Calculated properties

compound	space group	system	theory	remark	result
rhombohedral CsGeCl3	R3m	-	r²SCAN+rVV10	-	mean vibrational wavenumber of the Cs sublattice 41 cm⁻¹; mean vibrational wavenumber of the Ge sublattice 143 cm⁻¹; mean vibrational wavenumber of the Cl sublattice 127 cm⁻¹
Pt3Ir on amorphous ZrO2	-	-	r²SCAN with HSE06 band edges	a learned potential made the glass; doubtful	hole barrier height 2.862 eV
orthorhombic Sr2CaAlO4F	No. 46	-	an estimate of Ce³⁺'s light (PBEsol ΔSCF and a learned potential's force constants)	-	estimated Stokes shift of the Ce³⁺ emission 0.17 eV; predicted full width at half maximum of each of the two Ce³⁺ emission sub-bands at room temperature 169 meV
trigonal BaCa2P2	No. 164	-	diffusion Monte Carlo on cohesion (with LDA's fixed nodes)	-	cohesive energy E_coh from diffusion quantum Monte Carlo 3.82 eV/atom
BaZn5	Cmcm	-	DFT-r2SCAN	-	Tc with μ* = 0.10 0.89 K; Tc with μ* = 0.16 0.19 K
amorphous Si37Sb20Te43	-	-	r²SCAN+rVV10	a learned potential made the glass; this method failed its lab check; its conductivities tend to be low	thermal conductivity (Allen-Feldman, 100 K) 0.117 W/m-K; thermal conductivity (Allen-Feldman, 150 K) 0.123 W/m-K; thermal conductivity (Allen-Feldman, 200 K) 0.126 W/m-K; thermal conductivity (Allen-Feldman, 250 K) 0.128 W/m-K; thermal conductivity (Allen-Feldman, 400 K) 0.129 W/m-K; thermal conductivity (Allen-Feldman, 500 K) 0.130 W/m-K
monoclinic Ca3MgP	No. 11	-	r²SCAN+rVV10	-	elastic stiffness C46 -0.9 GPa
cubic Ti3Sn	No. 221	(001)-plane biaxial strain: +1.6%, cell clamped out of plane	r²SCAN+SOC	doubtful: the average over energy may be far from the value at the Fermi level itself, and can even change the other way	density of states N(E) averaged over approximately EF ± 0.2 eV 1.247 states/eV per atom
cubic spinel ZnGa2O4	-	gallium-on-zinc antisite (Ga_Zn), at the allowed chemical potentials that minimize its formation energy	r²SCAN with HSE06 band edges	further charges may be stable	midgap formation energy -1.54 eV
Ta2Fe3Ga	P63/mmc	-	DFT-r2SCAN	-	bulk modulus B0 188 GPa
Ca2Bi2O5	P-1	(010) surface, ending in CaBi over BiO	DFT-r2SCAN	-	computed Eg,surf 2.46 eV
orthorhombic CuAlSeS	No. 24	nitrogen-on-selenium substitution (N_Se)	r²SCAN with HSE06 band edges	further charges may be stable	ZPL position for electron capture by a center of charge 0 2.03 eV; dFC (electron capture, initial charge state 0) 0.15 eV; peak emission energy Eem for electron capture at charge 0 (if radiative) 1.88 eV; emission FWHM at room temperature for electron capture in charge state 0 0.21 eV